r²SCAN gives AgAlSnTe4 (I-4) a computed least direct gap of 1.19 eV. HSE06 gives NiCr3O6 (R3) a computed least direct gap of 1.62 eV. HSE06 predicts that Li2CoSn3O8 (R-3m) has a computed least direct gap of 3.10 eV and a computed band gap with spin-orbit coupling of 3.02 eV. HSE06 gives Cs2PbO2 (P-1) a computed least direct gap of 2.70 eV, a computed band gap with spin-orbit coupling of 2.69 eV and a computed least direct gap with spin-orbit coupling of 2.69 eV. Experimentally, InSe (phase not stated) has a band gap of 1.26 eV (direct). Experimentally, InSe (rhombohedral, R3m) has a smallest direct gap of 1.35 eV. HSE06 gives InSe (Pnnm) a computed least direct gap of 1.87 eV and a computed band gap with spin-orbit coupling of 1.16 eV. HSE06 gives LuNpO4 (P4/mmm) a computed least direct gap of 2.52 eV. HSE06 predicts that KLiTe (P4/nmm) has a computed least direct gap of 3.28 eV. Experimentally, Ga2.25As0.75Se2.25 (alloy, sphalerite, F-43m) has a band gap of 1.7 eV (conductivity and Hall vs temperature). HSE06 gives Ga3AsSe3 (Cm) a computed least direct gap of 1.36 eV and a computed band gap with spin-orbit coupling of 1.31 eV. Experimentally, YbNbO4 (C2/c) has a band gap of 4.9 eV (monoclinic fergusonite, powder, UV-vis diffuse reflectance). HSE06 predicts that fergusonite YbNbO4 has a computed least direct gap of 4.53 eV. r²SCAN+rVV10 gives Pd2Se3 (Pmmn) a computed least direct gap of 0.45 eV. HSE06 predicts that Zn2SnGeN4 (Pmn2_1) has a computed least direct gap of 1.92 eV. HSE06 gives In2VF6 (P2_1/c) a computed least direct gap of 0.95 eV.